DFT results

| crystal | space group | system | method | remark | result | measured |
|---|---|---|---|---|---|---|
| Cu3SiO4 | C2 | - | r2SCANh | - | theoretical minimum direct band gap 0.86 eV; ρ_calc 5.36 g/cm^3; signed distance to the hull of all other phases (positive above) 141 meV/atom | - |
| SrAl2O4 | P21 | on the r2SCAN structure | GLLB-SC | - | theoretical minimum direct band gap 8.11 eV | band gap 6.5 eV |
| InHfF5 | Immm | - | HSE | - | theoretical minimum direct band gap 5.41 eV; theoretical E_g^SOC 5.11 eV; theoretical lowest direct energy gap with spin–orbit effects 5.38 eV | - |
| BaH2At | Fmmm | - | HSE | - | theoretical minimum direct band gap 3.76 eV; theoretical E_g^SOC 3.22 eV; theoretical lowest direct energy gap with spin–orbit effects 3.26 eV | - |
| CaYO2(O2) | Cm | - | r²SCAN | - | theoretical minimum direct band gap 0.67 eV; theoretical E_g^SOC 0.55 eV | - |
| orthorhombic CaHfO3 | Pnma | - | r2SCANh | - | theoretical minimum direct band gap 5.94 eV; theoretical E_g^SOC 5.88 eV; ρ_calc 7.00 g/cm^3; signed distance to the hull of all other phases (positive above) -38 meV/atom | - |
| CeCuInS3 | Cmcm | - | r²SCAN | - | theoretical minimum direct band gap 0.44 eV | - |
| La3CuO2Se3 | Pnma | - | HSE | - | theoretical minimum direct band gap 1.53 eV; theoretical E_g^SOC 1.51 eV | - |
| SrCoO2F | P-1 | no spin | r2SCAN+U | - | theoretical minimum direct band gap 2.83 eV | - |
| WCl4 | C2/m | - | HSE06, corrected for spin-orbit coupling | - | theoretical minimum direct band gap 1.45 eV | - |
| Pm2TbYN4 | P2/m | - | r²SCAN | 4f levels left out | theoretical minimum direct band gap 0.26 eV | - |
| NaLiPdSe2 | Cmc2_1 | - | HSE | - | theoretical minimum direct band gap 2.08 eV; theoretical E_g^SOC 1.48 eV | - |